DFT results

Calculations on Sn3S5Se (R3) with sX-LDA yield a calculated band-gap energy of 1.68 eV.
Calculations on Rb3LiCa2F9 (P-3m1) with hybrid DFT (HSE06) yield a calculated band-gap energy of 0.36 eV.
Calculations on CCoNiSc₂ (P4/mmm) with DFT (r2SCAN) yield a saturation magnetization of 0.21 T and a DOS spin polarization at EF of -12 %.
Calculations on SSe₂Ti₂ (R3̄m) with r2SCAN+rVV10 yield a monolayer strain on release from the crystal of 0.0 %, a centre-to-centre layer separation in the crystal of 8.88 Å and a shortest distance between atoms in adjacent layers of 3.66 Å.
Calculations on Ba₂MgN₃Sm (C2/m) with DFT (r2SCAN) yield a mass density of 5.47 g cm⁻³ and an energy relative to competing phases of 69 meV/atom.
Measurements on O6V2Zn (C2/m) find a band gap of 2.09 eV (powder, diffuse reflectance). With hybrid DFT (HSE06), we obtain for O₆V₂Zn (C2/m) a calculated band-gap energy of 4.15 eV.
With DFT (r2SCAN), we obtain for AlGa₂LaPd₄ (R3̄m) an elastic constant C11 of 188 GPa, an elastic constant C12 of 105 GPa, an elastic constant C13 of 77.4 GPa, an elastic constant C33 of 145 GPa, an elastic constant C44 of 33.9 GPa and an elastic constant C14 of -3.5 GPa.
With DFT (r2SCAN), we obtain for ordered LiMg₀.₅Hg₁.₅ (P4/mmm) a calculated band-gap energy of 0.00 eV.
With DFT (r2SCAN), we obtain for Y2Ti4Cu3N3 (C2/c) a N 2p electron count per atom (filled states) of 4.1 and an occupied N 2p band center relative to the Fermi level of -4.98 eV.
With DFT (r2SCAN), we obtain for Al₁₃Au₉Sr₄ (P6̄m2) a maximum ρλ over the transport axes of 39.1 ×10⁻¹⁶ Ω m².
Calculations on Ag₆AlSr₁₂ (Im3̄) with DFT (r2SCAN) yield an electron count per formula unit in the interstitial region of 1.06.
Calculations on hcp Rh (at 8 GPa) with DFT-PBEsol yield a c-axis resistivity scaling figure of merit (ρ0λ) of 2.613 10⁻¹⁶ Ω m².
Calculations on ordered TlBr₀.₇₅Cl₀.₂₅ (P2/c) with r2SCAN+rVV10 yield a calculated band-gap energy of 2.33 eV.
With DFT (r2SCAN), we obtain for BLa₃O₉Te (P6₃) a B0 of 112 GPa.
With DFT (r2SCAN), we obtain for MgPd2Ga8 (C2/m) a N_4d(EF) of Pd in states/(eV·Pd atom) of 0.24, a N_4s(EF) of Ga in states/(eV·Ga atom) of 0.11 and a N_4p(EF) of Ga in states/(eV·Ga atom) of 0.26.
Calculations on a film of Ta₂AlC(0001) on Ag₂ZnSnS₄(103) with r2SCAN+rVV10 (remark: this method failed a lab check: work of separation) yield a work of separation W_sep of 3.40 J/m2.
In the lab, PtSb2 (Pa-3) shows a band gap of 0.11 eV (10 K). With vdW-DF2, we obtain for pyrite-type PtSb₂ (Pa3̄) a calculated band-gap energy of 0.00 eV.
Calculations on Rh2PdAl3 (P4/mmm) with DFT (r2SCAN) yield a reflectance at 450 nm of 38 %, a reflectance at 550 nm of 49 %, a reflectance at 633 nm of 54 % and a reflectance at 650 nm of 55 %.
With DFT (r2SCAN), we obtain for Pt₉TaY₂ (P4/mmm) an unscreened Drude ħω_p of 3.20 eV, a lowest volume plasmon energy Ep of 13.08 eV, a solar absorptance αs (opaque) of 44 %, a visible transmittance T_vis at a film thickness of 10 nm of 10 %, a width of the hyperbolic frequency range of 0.00 eV and an avg. Im ε_inter for λ from 800 to 2500 nm of 18.
With r2SCAN+rVV10, we obtain for BrI₆Nb₃Te (P3m1) an energy above the hull (EAH) of 23 meV/atom, a cohesive energy of 3.72 eV/atom, a mass density of 5.96 g cm⁻³ and an E_form (SOC) of -0.701 eV/atom.
With r2SCAN+rVV10, we obtain for InMnSr₂Te₅ (Cmc2₁) an average volume of strontium atoms by Bader partitioning of 21.0 Å³, an average volume of manganese atoms by Bader partitioning of 14.9 Å³, an average volume of indium atoms by Bader partitioning of 23.0 Å³ and an average volume of tellurium atoms by Bader partitioning of 44.1 Å³.
Calculations on cubic Cs₃Sb (Fm3̄m) with an optimally tuned hybrid (PBE-based, with a spin-orbit correction) yield a calculated difference between the minimum direct gap and the fundamental gap with the optimally tuned hybrid functional of 0.28 eV.
With HSE12s, we obtain for tin at the chromium position in AlB2-type B₂Cr (P6/mmm) (12.5% Sn) a near-Fermi-level density of states (DOS, window half-width ≈ 0.4 eV) of 0.205 states/eV per atom, a spin polarization near the Fermi level of 19.90 %, a total magnetization of the cell of 17.94 Bohr magnetons and a highest spin moment of any atom of 2.947 Bohr magnetons.
Calculations on MgSn₂Y₂ (Immm) with DFT (r2SCAN) yield a σ_abs/V for a small spherical nanoparticle in water at λ = 400–700 nm of 14 μm²/μm³ and a σ_abs/V for a small spherical nanoparticle in water at λ = 700–1350 nm of 5.3 μm²/μm³.